First-principles data

Ti2HgCl4 (titanium mercury chloride) (space group C2/m, monoclinic), at 2 GPa / rVV10 / atomic volume 22.8 A^3/atom
Ni9Cd3CN2 (space group P-3m1, trigonal) / SevenNet-0 (machine-learned potential) / atomic volume 11.4 A^3/atom
HfZnAl2 intermetallic (space group P4/mmm, tetragonal) / r2SCAN meta-GGA / atomic volume 16.3 A^3/atom
Re3Tc5OsGe (rhenium technetium osmium germanide) (space group Amm2, orthorhombic) / r2SCAN meta-GGA / atomic volume 14.3 A^3/atom
Ba2Zn3TlSn4 (space group P-4m2) / SOGGA11 / atomic volume 29.1 A^3/atom
Cs2InVBr6 (space group Fm-3m) / r²SCAN+U+rVV10 / atomic volume 34.8 A^3/atom
Ga2TiO5 (gallium titanium oxide) (space group C2/c, monoclinic) / r2SCAN meta-GGA / atomic volume 10.1 A^3/atom
LaCoO3 (lanthanum cobaltite) (space group R-3c, rhombohedral) / DFT (PBEsol) / atomic volume 10.8 A^3/atom [experiment: LaCoO3 (Pm-3m): volume = 11.15 Å³/atom (diffraction)]
CuCoF6 (space group C2/m) / r²SCAN+U+rVV10 / atomic volume 11.3 A^3/atom
RuPt2PdSi4 (ruthenium platinum palladium silicide) (space group Pm, monoclinic) / DFT (PBEsol) / atomic volume 14.5 A^3/atom
Ba3GaN3 (space group P63/m) / r2SCAN meta-GGA / atomic volume 22.9 A^3/atom
PbZn3Te2Se2 (space group Cmm2) / PET-OMat-S (machine-learned potential) / atomic volume 29.2 A^3/atom